Calculated properties

YRuF6 (C2/m) by r²SCAN -> net moment 0.0 μB/atom
Mn2Na3SbO6 (C2/m) by r2SCAN+U -> vibrational free energy (50 K) 57 meV/atom, vibrational free energy (100 K) 56 meV/atom, vibrational free energy (200 K) 47 meV/atom, vibrational free energy (298 K) 30 meV/atom, vibrational free energy (600 K) -62 meV/atom, vibrational free energy (1000 K) -239 meV/atom
Nb2CrCN2 (Immm) by LDA (remark: doubtful: it includes the strain energy of another functional's geometry) -> energy of formation -1.0 eV/atom
KSbSeS (P-1), at 300 K by r2SCAN+rVV10 -> cubic forces at classical thermal displacements percent of harmonic 22, four phonon percent of heat carrying phonons scattering 13, tunnelling percent of conductivity 10
BeO (Pm-3n) by r²SCAN -> shear modulus 97.6 GPa, Young's modulus 248 GPa, Poisson ratio 0.27, density 2.49 g/cm³, hydrostatic bulk modulus 180 GPa, universal anisotropy index 1.2; vs measured: BeO (P63mc): Young's modulus = 380 GPa (reference value at or below room temperature), bulk modulus = 224.4 GPa; BeO (bromellite, P63mc): shear modulus = 161.8 GPa (ultrasonic); BeO (hexagonal, P63mc): Poisson's ratio = 0.26 (ceramic, 99.5% pure); BeO (wurtzite, P63mc): density = 3.01 g/cm³ (X-ray density)
InNaS2 (R-3m) by HSE06+D3 -> computed band gap 2.9 eV; vs measured: band gap = 2.3 eV
ZnIr9Ti2 (P4/mmm) by r²SCAN -> states at Fermi level with spin-orbit coupling 0.91 per eV per atom, cohesive energy with spin-orbit coupling 6.20 eV/atom
RhHf2Ge2 (C2/m) by r²SCAN -> absorption of a small sphere in water (400 to 700 nm) 13 μm²/μm³, absorption of a small sphere in water (700 to 1350 nm) 5.2 μm²/μm³